DFT results

Q: What does HSE06 give for Ba3ReN4F (space group I4/mcm)?
A: The calculated band gap Eg is 2.78 eV.

When BaHfN2 (P4/nmm) is measured, the band gap is 2.17 eV (polycrystal, optical absorption edge).
Q: What does HSE06 give for tetragonal barium hafnium nitride BaHfN2 (space group #129)?
A: The calculated band gap Eg is 2.28 eV.

In the lab, SiO2 (P42/mnm) at ambient pressure shows an optical gap of 8.75 eV (single crystal, 290 K, optical absorption threshold).
Task: estimate the HSE06@PBE result for stishovite (SiO2) (space group #136) (at 8 GPa).
Answer: calculated band gap Eg 7.98 eV

Q: What does HSE06 give for trigonal lead niobium oxide PbNb2O6 (space group #162)?
A: The calculated band gap Eg is 3.17 eV.

Experimentally, unstrained NaBr (Fm-3m) has a band gap of 7.7 eV (single crystal).
Task: estimate the PBEsol result for B1 NaBr (+2% biaxial strain in the (111) plane).
Answer: calculated band gap Eg 3.91 eV

In the lab, AuTeI (P21/c) shows an optical gap of 0.9 eV (approximate value, spectral reflectance).
Q: What does HSE06+D3 give for monoclinic AuTeI (space group #14)?
A: The calculated band gap Eg is 1.22 eV.

Experiment gives LaAl2 (Fd-3m) a band gap of 0 eV (a metal, no gap).
Q: What does LAK give for cubic Laves phase LaAl2 (space group Fd-3m)?
A: The calculated band gap Eg is 0.00 eV.

Q: What does HSE06@PBE give for rock-salt MgS (space group Fm-3m) (at 15 GPa)?
A: The calculated band gap Eg is 4.22 eV.

Task: estimate the LDA result for hexagonal PbHgSeTe (space group #186).
Answer: calculated band gap Eg 0.49 eV

Q: What does r2SCAN give for Hf2Fe3P (space group P63/mmc)?
A: The calculated band gap Eg is 0.00 eV.

Q: What does AM05 give for trigonal Ru9Hg3BC2 (space group #164)?
A: The calculated band gap Eg is 0.00 eV.

Q: What does TPSS give for trigonal ordered Cd0.5Zn0.5S (space group #156)?
A: The calculated band gap Eg is 1.64 eV.